| Crystal | Symmetry | Case | measured | Functional | Remark | Result |
|---|---|---|---|---|---|---|
| chlorine cyanide | No. 59 | - | - | r²SCAN | - | K0 7 GPa |
| Mn3Cr2V(PO4)6 | P1 | - | - | r2SCAN+U | - | average QTAIM charge of Mn 1.86 e; average QTAIM charge of Cr 2.00 e; average QTAIM charge of V 2.28 e; average QTAIM charge of P 3.89 e; average QTAIM charge of O -1.47 e |
| TaTl2RbBr8 | No. 10 | - | - | r2SCAN+rVV10 | - | density-of-states mass of conduction electrons 3.0 m_e; effective density of states in the conduction band at 300 K 1.3e+20 cm⁻³; E_CB2 − E_CB1 0.07 eV; hole effective mass 1.1 m_e; hole density-of-states effective mass 2.7 m_e; valence-band effective DOS at 300 K 1.1e+20 cm⁻³ |
| L21 AlHfNi2 | - | - | formation enthalpy = -232.8 kJ/mol (high-temperature direct synthesis calorimetry) | GGA-PBEsol | - | formation energy per atom -0.6 eV per atom |
| fcc copper(111)/orthorhombic dicalcium silicate (110) interface | - | - | - | r2SCAN+rVV10 | this method failed a lab check: work of separation | ideal work of separation 0.297 J m-2 |
| rutile iridium dioxide | - | - | - | r²SCAN | - | electronic DOS at the Fermi energy 0.47 per eV per atom |
| Mg3CaO4 | No. 47 | at a temperature of 600 K | - | r²SCAN | - | third- to second-order force ratio F3/F2 in percent at classical thermal displacements 18; percent of heat-carrying phonon scattering due to four-phonon processes 23; tunnelling contribution as a percentage of thermal conductivity 18 |
| Nb3TiC4 | No. 65 | - | - | r2SCAN with the coupling to phonons | - | linear specific heat coefficient γel (r2SCAN, incl. any SOC correction) 11.27 mJ/(mol K²) |